wurtzite boron monophosphide [P63mc], P = 16 GPa | B3LYP | theoretical energy gap 2.17 eV; vs lab value: BP (adamantine, F-43m) at ambient pressure: band gap 2.0 eV (300 K)
rhombohedral GaGe2As [R3m] | HSE06 | theoretical energy gap 0.94 eV
tetragonal ordered Sn0.5Ge0.5Se2 [I-4] | GW (G₀W₀@PBE) | theoretical energy gap 2.09 eV
monoclinic sodium metathioantimonite | DD-r²SCANH with spin-orbit coupling | theoretical energy gap 1.93 eV; vs lab value: band gap 1.73 eV (monoclinic, powder, 300 K, UV-Vis diffuse reflectance)
MgIn5, (10-10) surface slab, approximately 10 Å in thickness, {11-20}-oriented in the parent hexagonal frame, cadmium in place of the outermost indium | PBEsol | theoretical energy gap 0.00 eV
hexagonal ordered Hf0.25Ti0.75N [P-6m2] | LDA | theoretical energy gap 0.00 eV
trigonal ordered Cd0.5Hg0.5Se [P3m1] | HSE06+D3(BJ) | theoretical energy gap 0.58 eV
tetragonal LiPN2 [I-42d], biaxially strained by -1% in the (001) plane | HSE06@PBE | theoretical energy gap 5.09 eV
rhombohedral TlLaSe2 [R-3m] | HSE06 | theoretical energy gap 1.69 eV
monoclinic NiCoB2 [P21/m], uniaxially strained by -1.5% along [100] | PBEsol | theoretical energy gap 0.00 eV
monoclinic Li4TiSiO6 [Cm] | r²SCAN | theoretical energy gap 4.52 eV
MnFe5 [P2/m], (100) surface, 9.6 Å film | LDA (remark: doubtful) | theoretical energy gap 0.00 eV
rhombohedral germanium carbide [R-3m] | HSE06@PBE | theoretical energy gap 1.14 eV
monoclinic Sr2CoO4 [P21] | r²SCAN+U | theoretical energy gap 1.75 eV
orthorhombic LiMgVO4 [Imma], spin-restricted | r²SCAN | theoretical energy gap 3.68 eV; vs lab value: LiMgVO4 (Cmcm): band gap 3.43 eV (powder, UV-Vis diffuse reflectance)
gamma-cuprous iodide [F-43m] | PBE | theoretical energy gap 1.08 eV; vs lab value: band gap 2.95 eV (sphalerite, 298 K, direct)